## zinc silicon nitride (R3m), -1.5% (0001) biaxial strain
PBEsol+D3(BJ) results
hole effective mass m$_h$* harmonically averaged over directions: 0.610 mₑ

## calcite calcium carbonate
GGA-PBEsol results
Voigt–Reuss–Hill shear modulus: 32.59 GPa
polycrystalline Young's modulus (Hill): 86.24 GPa
elastic modulus C$_{11}$: 156.8 GPa
elastic modulus C$_{12}$: 64.80 GPa
elastic modulus C$_{13}$: 59.79 GPa
elastic modulus C$_{33}$: 85.89 GPa
experiment: shear modulus = 32 GPa (295 K, Voigt-Reuss-Hill average of measured elastic constants), Young's modulus = 88.3 GPa (polycrystal, compacted powder, extrapolated to zero porosity, four-point beam bending), C11 = 137.4 GPa (calcite, single crystal, 298 K), C12 = 57.9 GPa (calcite), C13 = 51.1 GPa (calcite), C33 = 79.6 GPa (calcite, single crystal, 298 K)

## ordered Zr$_{0.5}$Ti$_{0.5}$Ge (Pmma), -2% (001) biaxial strain
GGA-PBEsol results
distance from Ti to its farthest first-shell neighbor: 3.171 Å
strain along the (001) plane normal: 2.273 %

## ZrICl (Pm)
r²SCAN+rVV10 results
mean atomic volume: 28 Å3/atom

## La$_3$FeO$_6$ (Cmc2$_1$)
r²SCAN+U results
total magnetic moment per atom: 0.5 Bohr magnetons per atom

## ordered Hf$_{0.5}$Ti$_{0.5}$N (P4/mmm)
GGA-PBEsol results
minimum optical phonon frequency ω$_{min}$ at the Γ point (imaginary modes negative): 207.6 cm-1

## PbPoO3 (R3c)
r2SCAN meta-GGA results
total magnetic moment per atom: 0.0 Bohr magnetons per atom

## ZrOSe (P4/nmm)
r2SCAN meta-GGA results
total magnetic moment per atom: 0.0 Bohr magnetons per atom

## NaMnO2 (C2/c)
r2SCAN meta-GGA results
crystallographic density D$_x$: 4.34 g cm⁻³
energy relative to competing phases: 39 meV per atom
atomisation energy per atom: 4.53 eV per atom
experiment: NaMnO2 (β, Pmmn): density = 4.2 g/cm³

## SrZnInP$_2$ (R$\bar{3}$m)
r2SCAN meta-GGA results
crystallographic density D$_x$: 4.67 g cm⁻³
energy relative to competing phases: 2 meV per atom

## CH$_3$NCl$_5$ (P$\bar{3}$)
r²SCAN+D4 results
heat of formation: -0.3 eV per atom

## GdMgAu$_2$ (Fm$\bar{3}$m)
GGA-PBE results
remark: metallic, and in good metals electrons carry most of the heat
Debye velocity v$_D$: 1.10 km s⁻¹
maximum sound velocity over all directions: 3.07 km s⁻¹
lowest elastic wave velocity along any direction: 0.80 km s⁻¹
polycrystalline acoustic impedance: 32.2 MRayl
Cahill's glass limit of the phonon thermal conductivity at room temperature: 0.34 W/m·K

## PdSiBr7 (P-1)
r²SCAN+rVV10 results
crystallographic density D$_x$: 4.12 g cm⁻³
energy relative to competing phases: 47 meV per atom
atomisation energy per atom: 2.78 eV per atom

## calcium fluoride (Fm$\bar{3}$m)
r2SCAN meta-GGA results
heat of formation: -4.2 eV per atom
experiment: formation enthalpy = -1228 kJ/mol (fluorite, 298.15 K)

## B$_2$NP (P3m1), neutral boron monovacancy (3-fold site), 36 atoms per supercell
DFT-LDA results
calculated energy of the lowest unoccupied state relative to the highest occupied state: 0.000 eV

## Li2AgI3 (P-3m1)
optB86b-vdW results
mean atomic volume: 27 Å3/atom

## RuAl$_2$ (I4/mmm), +0.5% (001) biaxial strain
MACE-MPA-0 (machine-learned potential) results
mean atomic volume: 14 Å3/atom

## MgZnO2 (P-4m2), +0.8% biaxial strain in the (100) plane
GGA-PBE results
mean atomic volume: 12 Å3/atom

## BeGa$_2$O$_4$ (Fd$\bar{3}$m)
HSE06 hybrid DFT results
calculated direct band gap: 5.92 eV

## K2NaNi3O6 (C2/m)
r²SCAN+U results
total magnetic moment per atom: 0.0 Bohr magnetons per atom

## ordered Zr$_{0.5}$Ti$_{0.5}$O$_2$ (Cmmm), +2% (001) biaxial strain
rigid-ion Morse (force field) results
mean atomic volume: 12 Å3/atom

## lithium beryllium silicate (I$\bar{4}$)
r2SCAN meta-GGA results
crystallographic density D$_x$: 2.72 g cm⁻³
energy relative to competing phases: 18 meV per atom
atomisation energy per atom: 5.69 eV per atom
experiment: Li2BeSiO4 (liberite, Pc): density = 2.688 g/cm³

## C (Fd-3m), at 20 GPa
GW (G0W0@PBE) results
calculated energy band gap: 5.6 eV
experiment: C (diamond, Fd-3m) at ambient pressure: band gap = 5.4 eV (298 K)

## ordered Cd$_{0.5}$Zn$_{0.5}$Se (P$\bar{4}$m2), at p = 2 GPa
PET-OMat-S (machine-learned potential) results
average lattice thermal conductivity at room temperature: 7.141 W/m·K
lattice thermal conductivity perpendicular to the c axis at room temperature: 7.387 W/m·K
lattice thermal conductivity in the c direction at room temperature: 6.650 W/m·K
isotopically pure lattice thermal conductivity κ$_{pure}$ at room temperature, averaged over x, y and z: 7.318 W/m·K